First-principles data

Compound; Space group; System; Method; Average volume per atom [Å^3/atom]; measured
Ti2CH; R-3m; -; DFT-PBE; 10.0; -
orthorhombic BaZn₂; Imma; -; r2SCAN+rVV10; 25.1; -
cubic ScNi₂Zn; Fm-3m; -; DFT-r2SCAN; 13.4; -
hexagonal LiAgGe; P6₃/mmc; -; DFT-r2SCAN; 16.8; -
strontium acetylide-I; -; +2% [110] uniaxial strain; DFT-r2SCAN; 19.4; unstrained SrC2 (I4/mmm): volume 19.09 Å³/atom (diffraction)
tetragonal zirconium oxide; -; at p = 2.5 GPa; DFT-PBEsol; 10.9; ZrO2 (P42/nmc) at ambient pressure: volume 11.13 Å³/atom (diffraction)
monoclinic silver tetrachloroaurate (AgAuCl₄); C2/c; -; optB86b-vdW; 24.2; volume 24.88 Å³/atom (diffraction)
orthorhombic Li₃Cu₂Be; Pmm2; -; DFT-r2SCAN; 13.3; -